Simulation summary

CoNb3(PO4)6 (space group P1) | HSE06 | theoretical direct band gap 3.31 eV
C2H12F6N6Zr (space group P-1) | HSE06 | theoretical direct band gap 6.59 eV | theoretical band gap with SOC 6.57 eV
B2PS (space group P-3m1) | HSE06 | theoretical direct band gap 3.22 eV
Cd2SnO4 (dicadmium stannate) (space group Pbam) | HSE06 | theoretical direct band gap 2.09 eV
Ca2TiRuO6 (space group P21/c) | HSE06 | theoretical direct band gap 1.37 eV
LiMo6Cl13 (space group P-1) | r2SCAN+U | theoretical direct band gap 3.15 eV
Sc4In2O9 (space group P-1) | HSE06 | theoretical direct band gap 5.12 eV
K2HgSn (space group Cmcm) | HSE06 | theoretical direct band gap 0.54 eV | theoretical band gap with SOC 0.26 eV | theoretical direct gap E_g,dir with spin-orbit coupling included 0.53 eV
KCuS (space group P63/mmc) | HSE06 | theoretical direct band gap 1.73 eV
TlSrF3 (space group R3c) | HSE06 | theoretical direct band gap 5.50 eV | theoretical band gap with SOC 5.32 eV | theoretical direct gap E_g,dir with spin-orbit coupling included 5.32 eV
C4S3Cl4 (space group P-1) | r2SCAN+rVV10 | theoretical direct band gap 2.03 eV
C11H11NO6 (space group P-1) | HSE06 | theoretical direct band gap 4.23 eV | theoretical band gap with SOC 4.13 eV
Li3Ag3PbBr8 (space group R-3m) | HSE06 | theoretical direct band gap 3.82 eV
BaBi2O6 (space group P-31m) | r2SCANh | theoretical direct band gap 2.80 eV | theoretical band gap with SOC 2.78 eV | density 6.95 g/cc | decomposition energy ΔE_d (compound minus competing phases) -5 meV atom⁻¹; vs experimental value: optical gap = 2.6 eV (diffuse reflectance)
RbSiHSe3 (space group C2/m) | HSE06 | theoretical direct band gap 2.73 eV | theoretical band gap with SOC 2.68 eV
Ba3Ga2As4 (space group C2/c) | HSE06 | theoretical direct band gap 1.46 eV | theoretical band gap with SOC 1.39 eV
Cs2HgSe2 (space group Pbam), on the r2SCAN+rVV10 structure | HSE06 | theoretical direct band gap 2.89 eV; vs experimental value: optical gap = 3.0 eV (at an unstated temperature, by diffuse reflectance, on a powder)
Cs3BiS3 (space group P213) | HSE06 | theoretical direct band gap 3.29 eV | theoretical band gap with SOC 3.07 eV
RbNaLaBr5 (space group C2/c) | HSE06 | theoretical direct band gap 5.28 eV | theoretical band gap with SOC 5.20 eV | theoretical direct gap E_g,dir with spin-orbit coupling included 5.20 eV
alpha-RuP4 (space group P21/c) | r2SCAN | theoretical direct band gap 1.03 eV; vs experimental value: band gap = 0.38 eV (r, CdP4 type, powder, 300 to 500 K, thermal gap, twice the resistivity activation energy, resistivity vs temperature)
RbTl2IF2 (space group P21/m) | HSE06 | theoretical direct band gap 3.77 eV | theoretical band gap with SOC 3.33 eV | theoretical direct gap E_g,dir with spin-orbit coupling included 3.43 eV
KCe2NbO6 (space group C2/m) | HSE06 | theoretical direct band gap 2.87 eV
MgGa2GeN4 (space group Pmn21) | HSE06 | theoretical direct band gap 3.63 eV | theoretical band gap with SOC 3.63 eV
ZnMn(CO3)2 (space group R-3) | HSE06 | theoretical direct band gap 5.22 eV
Cs3Au2Br (space group P4/mmm) | r2SCAN | theoretical direct band gap 2.55 eV | theoretical band gap with SOC 2.01 eV
K3In3SnBr8 (space group R-3m) | HSE06 | theoretical direct band gap 3.37 eV | theoretical band gap with SOC 3.23 eV | theoretical direct gap E_g,dir with spin-orbit coupling included 3.32 eV
ZnNiSnO(PO4)2 (space group Pnma) | HSE06 | theoretical direct band gap 4.30 eV | theoretical band gap with SOC 4.30 eV
CsRbHgBr4 (space group P21/m) | HSE06 | theoretical direct band gap 3.39 eV | theoretical band gap with SOC 3.32 eV | theoretical direct gap E_g,dir with spin-orbit coupling included 3.32 eV
SrTiF6·2H2O (space group P21/c) | HSE06 | theoretical direct band gap 6.36 eV | theoretical band gap with SOC 6.34 eV
Zn3TeO6 (trizinc tellurate) (space group P21/c) | HSE06 | theoretical direct band gap 3.22 eV | theoretical band gap with SOC 3.22 eV | theoretical direct gap E_g,dir with spin-orbit coupling included 3.22 eV
MgNiCm2O6 (space group R-3) | HSE06 | theoretical direct band gap 2.97 eV | theoretical band gap with SOC 2.24 eV
C17H12N2 (space group P-1) | HSE06 | theoretical direct band gap 3.64 eV | theoretical band gap with SOC 3.55 eV